Simulation summary

rhombohedral TlCuO$_{2}$ [R-3m, rhombohedral] | r²SCAN+U | shear modulus μ 21 GPa | elastic modulus 60 GPa
BiAuOSe [P21] | DFT-r2SCAN | shear modulus μ 11.8 GPa | elastic modulus 29.5 GPa | ν 0.25 | theoretical density 9.20 g/cm³ | incompressibility K 15.4 GPa | Ranganathan–Ostoja-Starzewski anisotropy index 8.5
Sc3WMn8 [P1] | DFT-r2SCAN | shear modulus μ 67.0 GPa | elastic modulus 154 GPa | ν 0.15 | theoretical density 6.62 g/cm³ | incompressibility K 73.6 GPa | Ranganathan–Ostoja-Starzewski anisotropy index 0.06
Y3Mg2Ru [Cmmm] | DFT-r2SCAN | shear modulus μ 28.6 GPa | elastic modulus 73.3 GPa | ν 0.28 | theoretical density 4.63 g/cm³ | incompressibility K 54.0 GPa | Ranganathan–Ostoja-Starzewski anisotropy index 0.92
cubic Ba$_{2}$AuAs [Fm-3m, cubic] | DFT-r2SCAN | shear modulus μ 22 GPa | elastic modulus 56 GPa
Sc12Co6Si [Im-3] | DFT-r2SCAN | shear modulus μ 42.7 GPa | elastic modulus 109 GPa | ν 0.27 | theoretical density 4.34 g/cm³ | incompressibility K 80.6 GPa | Ranganathan–Ostoja-Starzewski anisotropy index 0.01
MgSnF6 [R-3] | r²SCAN+rVV10 | shear modulus μ 34 GPa | elastic modulus 74 GPa
Sr2ScRhO6 [Fm-3m] | DFT-r2SCAN | shear modulus μ 90.3 GPa | elastic modulus 229 GPa | ν 0.27 | theoretical density 5.50 g/cm³ | incompressibility K 165 GPa | Ranganathan–Ostoja-Starzewski anisotropy index 0.21
BaPdGe3 [I4mm] | r²SCAN+rVV10 | shear modulus μ 41 GPa | elastic modulus 104 GPa
monoclinic BaFeGe$_{2}$ [C2/m, monoclinic] | DFT-r2SCAN | shear modulus μ 30.6 GPa | elastic modulus 77.9 GPa | ν 0.27 | theoretical density 6.05 g/cm³ | incompressibility K 57.4 GPa | Ranganathan–Ostoja-Starzewski anisotropy index 0.30
rhombohedral ZnGeSe$_{2}$ [R3m, rhombohedral] | r²SCAN+rVV10 | shear modulus μ 21.9 GPa | elastic modulus 57.1 GPa | ν 0.30 | theoretical density 5.20 g/cm³ | incompressibility K 48.0 GPa | Ranganathan–Ostoja-Starzewski anisotropy index 0.17
monoclinic GeV$_{2}$F$_{12}$ [P2$_{1}$, monoclinic] | r²SCAN+U+rVV10 | shear modulus μ 19 GPa | elastic modulus 46 GPa
cubic Ba$_{2}$FeTaO$_{6}$ [Fm-3m, cubic] | r²SCAN+U | shear modulus μ 94.6 GPa | elastic modulus 239 GPa | ν 0.26 | theoretical density 7.54 g/cm³ | incompressibility K 168 GPa | Ranganathan–Ostoja-Starzewski anisotropy index 0.21
orthorhombic CrTaO$_{4}$ [Pmmm, orthorhombic] | DFT-r2SCAN | shear modulus μ 107 GPa | elastic modulus 280 GPa [expt.: CrTaO4 (alloy, P42/mnm): shear modulus = 107 GPa, Young's modulus = 268 GPa]
tetragonal V$_{2}$Pt$_{3}$Zn [P4/mmm, tetragonal] | DFT-r2SCAN | shear modulus μ 110 GPa | elastic modulus 280 GPa | ν 0.27 | theoretical density 14.5 g/cm³ | incompressibility K 205 GPa | Ranganathan–Ostoja-Starzewski anisotropy index 0.56
Sc2Rh5GaB2 [P4/mbm] | DFT-r2SCAN | shear modulus μ 102 GPa | elastic modulus 264 GPa | ν 0.29 | theoretical density 8.81 g/cm³ | incompressibility K 212 GPa | Ranganathan–Ostoja-Starzewski anisotropy index 0.06